Simulation summary

DFT (r2SCAN) predicts that C2 O6 Rb2 Sr1 (space group #166) has a V/N of 15.8 A^3/atom.

r²SCAN+D4 gives I1 Ir1 Te1 (space group #59) a V/N of 28.9 A^3/atom.

DFT (LDA) predicts that CuAu-ordered Ga$_2$PAs (space group #115) (-3% (001) biaxial strain) has a V/N of 20.4 A^3/atom.

DFT (r2SCAN) predicts that Cr1 H3 O6 Te1 (space group #146) has a V/N of 8.9 A^3/atom.

DFT-PBEsol gives Cu2InGaO4 (space group R-3m) a V/N of 12.3 A^3/atom.

DFT (r2SCAN) predicts that Y$_3$ScGe$_3$ (yttrium scandium germanide) (space group #161) has a V/N of 23.6 A^3/atom.

r²SCANh gives Li$_5$CuSe$_3$ (lithium copper selenide) (space group #119) a V/N of 17.2 A^3/atom.

In the lab, Ag (P63/mmc) at ambient pressure shows a volume of 17.81 Å³/atom (diffraction). DFT (LDA) predicts that 2H-Ag (pressurized to 3 GPa) has a V/N of 15.7 A^3/atom.